Computed values

compound	space group	system	method	remark	result	experimental value
Hf<sub>2</sub>ZrC<sub>3</sub>	P-3m1	on the lattice of Hf2TiC3	GGA-PBEsol	-	avg. NN distance r<sub>NN</sub> 2.251 angstrom; Zr-site bond length averaged over the 6 nearest neighbours 2.268 angstrom	-
Sr<sub>3</sub>(AsO<sub>4</sub>)<sub>2</sub> (tristrontium diarsenate)	R-3m	-	GGA-PBE	-	calculated smallest direct gap 4.04 eV	-
W<sub>3</sub>Re	P4<sub>2</sub>/mmc	-	MACE-MPA-0 (machine-learned potential)	-	V/N 16.0 Å^3/atom	-
NbIrAl	Cmcm	-	r2SCAN meta-GGA	-	ΔH<sub>f</sub> -0.68 eV/atom	-
zinc-blende boron monophosphide	-	-2.4% uniaxial strain along [111]	GW (G0W0 from PBEsol)	-	calculated E<sub>g</sub>^dir 4.018 eV	BP (F-43m): smallest direct gap = 4.25 eV (film, photo- and electroreflectance)
NaSrAs	Pnma	-	r2SCAN+rVV10	-	ΔH<sub>f</sub> -1.07 eV/atom	-
SnSe:Na ([Na] = 10^18.33 cm⁻³, growth temperature 360 °C, anion share 1)	-	-	VASP (PBEsol)	an upper limit	log10 of the compensating charge concentration in cm⁻³ 12	-
KAsS2	Cc	-	r2SCAN meta-GGA	-	ΔH<sub>f</sub> -0.75 eV/atom	-
Ca<sub>2</sub>TiF<sub>6</sub>	I4/mmm	-	HSE06 hybrid DFT	-	calculated energy gap 3.32 eV	-
Cu4TiSe4	P-42m	-	r2SCAN meta-GGA	-	density ρ 5.58 g/cc; signed distance to the hull of all other phases (positive above) 13 meV atom⁻¹; cohesive energy 3.95 eV/atom	-
TiWCo6	P-6m2	-	EAM (force field)	-	V/N 12.4 Å^3/atom	-
BaTaPN<sub>4</sub>	I-4	-	HSE06 hybrid DFT	-	calculated energy gap 3.69 eV	-